Q: What does r²SCAN give for Fe13Si3 (Amm2)?
A: The elastic constant (C44) is 40.9 GPa, the elastic constant (C55) is 104 GPa and the elastic constant (C66) is 109 GPa.

Q: What does r²SCAN + spin-orbit coupling give for Ag2CuO4Pt (P2/m, #10)?
A: The orbital moments (spins along [1 0 0.22], Cu) is 0.016 μB and the orbital moments (spins along b, Cu) is 0.016 μB.

Q: What does r²SCAN+U give for CaO8Pu3Rb4 (R-3m, #166)?
A: The spin polarisation of current is 100 %.

Task: estimate the HSE06+D3(BJ) result for PdPtS8Sn2 (P-1, #2) (under biaxial strain of +3.6% in the (100) plane, other dimensions fixed).
Answer: lowest optical phonon at the zone centre (negative if imaginary) 76.33 cm⁻¹

Task: estimate the HSE result for the H(i)–O(i) center in germanium-I.
Answer: net spin moment (charge +1) 0 μB

Q: What does GGA-PBEsol give for magnesium tetraphosphide (P2_1/c, #14) (under 5 GPa)?
A: The lowest optical phonon at the zone centre (negative if imaginary) is 119.2 cm⁻¹, the mean lattice thermal conductivity at 300 K is 10.58 W/(m K) and the mean lattice thermal conductivity at 300 K with a single isotope of each element is 10.68 W/(m K).

Task: estimate the r²SCAN+rVV10 result for the 119Sn nuclear gamma resonance (NGR) spectrum of C8H8O14P2Sn4 (P2_1/c, #14).
Answer: mean isomer shift against CaSnO3 or SnO2 3.28 mm/s

Task: estimate the r²SCAN+rVV10 result for Np(HF2)F4 (C2/m).
Answer: field gradient Vzz (H) 1.07 ×10²¹ V/m², field gradient's asymmetry (H) 0.07, quadrupole coupling size (H) 0.074 MHz and highest NQR line (H) 0.057 MHz

Task: estimate the r²SCAN+U result for Al2LiNiO4 (C2/m, #12).
Answer: largest atomic moment 0.95 μB, magnetisation 0.00 T and lead of parallel spins over the best other order -25 meV per magnetic atom

Q: What does HSE give for AgCl6FrKLa (F-43m, #216)?
A: The reflectance at 589 nm is 6.722 %, the refractive index at 589 nm is 1.700, the extinction coefficient at 589 nm is 0.000, the refractive index at 193 nm is 2.128 and the extinction coefficient at 193 nm is 0.087.

Q: What does r²SCAN give for N2SeSnTi4 (P-6m2, #187)?
A: The interband ε2 (3 eV) is 11 and the interband ε2 (5 eV) is 7.9.

Q: What does r²SCAN+rVV10 give for SnF3 (100) with a TiC (100) overlayer?
A: The shortest distance across is 2.10 Å and the interface dipole is -1.71 eV.

Task: estimate the r²SCAN+rVV10 result for GeO3Sn(0001) (R-3, #148).
Answer: surface ionization energy 5.35 eV

Task: estimate the r²SCAN result for Ga2In2N5Y (Imm2, #44).
Answer: lowest optical phonon at the zone centre (negative if imaginary) 69.44 cm⁻¹, mean lattice thermal conductivity at 300 K 29.04 W/(m K) and mean lattice thermal conductivity at 300 K with a single isotope of each element 29.70 W/(m K)

When BaMoO4 (I41/a) is measured, the optical gap is 4.43 eV (at an unstated temperature, by optical absorption, on a single crystal) and the optical gap is 4.47 eV (scheelite, powder, ball-milled 30 min at 850 rpm, crystallite size 27 nm, UV-Vis absorption).
Task: estimate the HSE result for tetragonal barium molybdate(VI).
Answer: theoretical least direct gap 5.59 eV and theoretical band gap with spin-orbit coupling 5.58 eV

Q: What does r²SCAN give for cesium beryllium borate fluoride (R32, #155) (remark: signs depend on the cell's orientation)?
A: The electrons' part of the Pockels coefficient (r11) is -0.38 pm/V and the electrons' part of the Pockels coefficient (r41) is 0.00 pm/V.

Q: What does r²SCAN+rVV10 give for CdO8PuTe2 (C2/m, #12)?
A: The electron effective mass is 8.30 electron masses.

Q: What does DFT-LDA give for O5SSr2 (C2, #5)?
A: The theoretical band gap is 1.36 eV.

Task: estimate the r²SCAN result for C on As's site next to a vacancy of Al in zinc-blende AlAs (F-43m) (remark: C_As–v_Al(0) can rearrange into a lower defect; C_As–v_Al can rearrange into a lower defect; v_Al(+1) can rearrange into a lower defect; v_Al can rearrange into a lower defect).
Answer: binding energy (positive if they attract) (C_As(-1) + v_Al(+1) → C_As–v_Al(0)) -0.03 eV

Q: What does r²SCAN give for LiO4SiTi(201) (Pnma, #62) (remark: may be polar)?
A: The surface energy is 1.19 J/m².

Q: What does r²SCAN give for InNdZn (P6_3/mmc, #194)?
A: The unscreened plasma energy of free electrons is 3.27 eV, the least unscreened plasma energy over polarisations is 2.10 eV, the lowest plasmon is 12.08 eV, the sunlight absorbed by an opaque piece is 48 %, the daylight through a 10 nm film is 35 % and the width of hyperbolic range is 0.01 eV.

Q: What does r²SCAN give for N6Si2Sr5 (C2/c, #15)?
A: The isochoric specific heat at 298 K is 0.431 J/(g K).

Task: estimate the r²SCAN + spin-orbit coupling result for valence-band holes in CaO6Pb2U (P2_1/c, #14).
Answer: Seebeck coefficient at 600 K (doping 1e+18 per cm³) 692 μV/K, Seebeck coefficient at 600 K (doping 1e+19 per cm³) 494 μV/K, Seebeck coefficient at 600 K (doping 1e+20 per cm³) 299 μV/K and Seebeck coefficient at 600 K (doping 1e+21 per cm³) 125 μV/K

Q: What does r²SCAN+D3(BJ) give for CdS4Se2Zn5 (P3m1, #156) (+6.75% shear, axes [0001] and [11-20])?
A: The mean electronic relative permittivity is 5.798 and the long-wavelength refractive index (mean over directions) is 2.408.